Q: What does HSE give for trigonal iridium(III) bromide in P3̄1m?
A: The computed electronic band gap is 2.8 eV.

Task: estimate the HSE result for triclinic PbMoO₃(SeO₃) in P1̄.
Answer: computed electronic band gap 3.1 eV

Task: estimate the HSE result for rhombohedral ScInN₂ in R3̄m (under 6 GPa).
Answer: computed electronic band gap 3.1 eV

Task: estimate the HSE result for monoclinic Na₄Ti₅O₁₂ in C2/m.
Answer: computed electronic band gap 4.6 eV

Task: estimate the HSE result for a random alloy of Ba0.619Pb0.381TiO3 in P4mm.
Answer: computed electronic band gap 3.5 eV

Task: estimate the HSE result for monoclinic copper aluminate in Cm.
Answer: computed electronic band gap 0.9 eV

Task: estimate the r²SCAN result for tetragonal CrCuGa₂ in P4/mmm.
Answer: computed electronic band gap 0.0 eV

Task: estimate the r²SCAN result for orthorhombic RhPt₆Ge in Fmmm.
Answer: computed electronic band gap 0.0 eV

Task: estimate the HSE result for tetragonal Cs₂AlHF₄ in P4/mmm.
Answer: computed electronic band gap 5.6 eV

Q: What does HSE give for monoclinic MnC₆N₂H₄Br₂ in P2₁?
A: The computed electronic band gap is 2.7 eV.

Q: What does r²SCAN give for monoclinic BiMgSbTeO₈ in C2?
A: The computed electronic band gap is 2.4 eV.

Task: estimate the DD-RSH-CAM result for cubic Ba₂ZrSnO₆ in Fm3̄m (under 4 GPa).
Answer: computed electronic band gap 7.5 eV
When BaZr0.5Sn0.5O3 (alloy, Pm-3m) at ambient pressure is measured, the band gap is 4.2 eV (UV-vis diffuse reflectance at room temperature).

Q: What does r²SCAN give for tetragonal TaPO₅ in P4/nmm?
A: The computed electronic band gap is 4.4 eV.

Task: estimate the r2SCAN+D4 result for tetragonal AuGaS₂ in I4̄2d.
Answer: computed electronic band gap 0.4 eV

Task: estimate the r²SCAN result for hexagonal NaNbSe₂ in P6₃/mmc.
Answer: computed electronic band gap 0.7 eV

Task: estimate the HSE result for Al4Te5S in Cm.
Answer: computed electronic band gap 2.2 eV

Task: estimate the GGA-PBEsol result for cubic Sr₄Zn in Pm3̄m.
Answer: computed electronic band gap 0.0 eV

Q: What does HSE give for monoclinic CsH₄I₃ in C2/m?
A: The computed electronic band gap is 2.4 eV.

Task: estimate the MS-B86bl result for AgCu3 in Pmmn (on the lattice of AgAl3).
Answer: computed electronic band gap 0.0 eV

Q: What does r2SCAN+rVV10 give for monoclinic Rb₂CdSbH in P2₁/m?
A: The computed electronic band gap is 1.7 eV.

Task: estimate the HSE result for monoclinic HfCl₂F₂ in P2/c.
Answer: computed electronic band gap 6.0 eV

Task: estimate the r²SCAN result for hexagonal NdRhSn in P6̄2m (remark: 4f levels left out).
Answer: computed electronic band gap 0.0 eV

Task: estimate the r2SCAN+U result for cubic Cu₃MgMn₄O₁₂ in Im3̄.
Answer: computed electronic band gap 0.6 eV

Task: estimate the HSE result for monoclinic Co₂RhPd₁₂ in C2/m.
Answer: computed electronic band gap 0.0 eV